Ag2BrI3 (#2) by HSE06 hybrid DFT -> calculated band-gap energy 1.58 eV
NaNdSSe (#160) by HSE06 hybrid DFT (remark: 4f levels left out) -> calculated band-gap energy 2.70 eV
Al3Bi2C5Zr4 (#160) by r2SCAN meta-GGA -> calculated band-gap energy 0.00 eV
C8H6CdCl2N4 (#63) by HSE06 hybrid DFT -> calculated band-gap energy 3.21 eV
NaO5PTe (#2) by GW (G₀W₀@r²SCAN) -> calculated band-gap energy 6.15 eV [experiment: band gap = 3.83 eV (powder, 298 K, UV-vis-NIR diffuse reflectance)]
C2PbSi (#33) by HSE06 with spin-orbit coupling -> calculated band-gap energy 2.41 eV
C7H5Br2NO2 (#2), at 1.5 GPa by B3LYP -> calculated band-gap energy 4.03 eV
LaSb3Se6 (#11) by G0W0 with spin-orbit coupling -> calculated band-gap energy 1.19 eV
AlIn3N3Sb (#25) by HSE06 hybrid DFT -> calculated band-gap energy 0.00 eV
CuS (C2/m) by HSE06 hybrid DFT -> calculated band-gap energy 0.00 eV
Ga2AlAsN2 (C2221) by r2SCAN meta-GGA -> calculated band-gap energy 1.34 eV
Au2MoNb2 (#139) by LAK -> calculated band-gap energy 0.00 eV